Simulation summary

Q: What does r²SCAN give for Ag2HgSnS4 (I-42m) (-0.5% uniaxial strain along [001])?
A: The length of lattice vector a is 5.768 Å, the c is 11.88 Å, the calculated density is 5.573 g/cm3, the ⟨d$_{NN}$⟩ is 2.475 Å, the d$_{min}$(Ag–first shell) is 2.543 Å and the d$_{max}$ from Ag to its first coordination shell is 2.543 Å.
As measured, unstrained Ag2HgSnS4 (orthorhombic) has a density of 5.774 g/cm³ (calculated from lattice parameters, X-ray).

Task: estimate the r²SCAN result for In$_{2}$PBi (I-42d).
Answer: length of lattice vector a 6.341 Å, c 12.50 Å, calculated density 6.205 g/cm3, ⟨d$_{NN}$⟩ 2.664 Å and mean bond length at the In site for 4-fold coordination 2.742 Å

Q: What does r²SCAN give for η2-AlCu?
A: The length of lattice vector a is 11.97 Å, the length of lattice vector b is 4.067 Å and the c is 6.853 Å.

Task: estimate the r²SCAN result for a Zn$_{\mathrm{Ag}}$ center in YAg$_{2}$Al (Fm-3m) (1 in 32).
Answer: length of lattice vector a 6.796 Å, ⟨d$_{NN}$⟩ (dopant site, 8-fold coordination) 2.894 Å and change in average atomic volume -0.298 %

Q: What does r²SCAN give for Mo$_{2}$RhCo (P4/mmm)?
A: The length of lattice vector a is 2.682 Å, the c is 7.558 Å, the calculated density is 10.80 g/cm3 and the ⟨d$_{NN}$⟩ is 2.630 Å.

Q: What does r²SCAN give for Hf$_{2}$Mn$_{3}$Ga (R-3m) (at 5 GPa)?
A: The length of lattice vector a is 4.837 Å, the c is 12.38 Å, the calculated density is 11.75 g/cm3 and the ⟨d$_{NN}$⟩ is 2.568 Å.

Q: What does r²SCAN give for Mg$_{4}$RhAu$_{2}$Ag (R-3m)?
A: The length of lattice vector a is 4.537 Å, the c is 22.48 Å, the calculated density is 8.726 g/cm3, the ⟨d$_{NN}$⟩ is 2.736 Å and the mean bond length at the Au site for 14-fold coordination is 2.974 Å.

Task: estimate the r²SCAN result for BaAu3Si (I4mm).
Answer: length of lattice vector a 4.713 Å, c 10.19 Å, calculated density 11.10 g/cm3, ⟨d$_{NN}$⟩ 2.667 Å and closest interatomic contact involving gold 2.465 Å

Task: estimate the PBE0 result for Ca$_{5}$(BO$_{3}$)$_{3}$F (Cm).
Answer: length of lattice vector a 8.134 Å, length of lattice vector b 16.081 Å, c 3.543 Å and lattice parameter β 100.79 °
As measured, it has a = 8.129, b = 16.051, c = 3.539 Å (diffraction structure determination, on the paper's own axes).

Task: estimate the r²SCAN result for TiW$_{2}$AlC$_{2}$ (P6$_{3}$/mmc) (+1.5% biaxial strain in the (0001) plane).
Answer: length of lattice vector a 3.027 Å, c 18.65 Å, calculated density 10.47 g/cm3, ⟨d$_{NN}$⟩ 2.245 Å, d$_{min}$(Ti–first shell) 2.166 Å and d$_{max}$ from Ti to its first coordination shell 2.166 Å

Task: estimate the PBEsol result for Co3PdNi4 (C2/m) (-2% biaxial strain in the (100) plane).
Answer: length of lattice vector a 8.057 Å, length of lattice vector b 3.429 Å, c 6.885 Å, calculated density 9.992 g/cm3, ⟨d$_{NN}$⟩ 2.398 Å and d$_{min}$(Pd–first shell) 2.498 Å

Q: What does r2SCAN+rVV10 give for Sb$_{2}$AsS$_{2}$ (C2/m)?
A: The length of lattice vector a is 10.89 Å, the length of lattice vector b is 3.950 Å and the c is 12.54 Å.

Q: What does r²SCAN give for GeSi$_{7}$ (P-4m2) (+1.5% biaxial strain in the (001) plane)?
A: The length of lattice vector a is 3.926 Å, the c is 10.79 Å, the calculated density is 2.688 g/cm3, the ⟨d$_{NN}$⟩ is 2.377 Å, the d$_{min}$(Si–first shell) is 2.372 Å and the d$_{max}$ from Si to its first coordination shell is 2.404 Å.

Q: What does PBEsol give for ZnAuSb (P6$_{3}$mc)?
A: The length of lattice vector a is 4.312 Å, the c is 7.946 Å, the calculated density is 9.971 g/cm3 and the ⟨d$_{NN}$⟩ is 2.665 Å.

Task: estimate the revTPSS result for zinc blende GaP (F-43m).
Answer: length of lattice vector a 5.469 Å
As measured, GaP (F-43m) has a = 5.45 Å (300 K).

Q: What does HSE06 give for MnAl$_{2}$TiO$_{6}$ (R3) (+0.5% biaxial strain in the (0001) plane) (remark: not the ground state)?
A: The length of lattice vector a is 4.994 Å, the c is 13.25 Å, the calculated density is 4.399 g/cm3, the ⟨d$_{NN}$⟩ is 1.903 Å, the d$_{min}$(O–first shell) is 1.855 Å and the d$_{max}$ from O to its first coordination shell is 2.322 Å.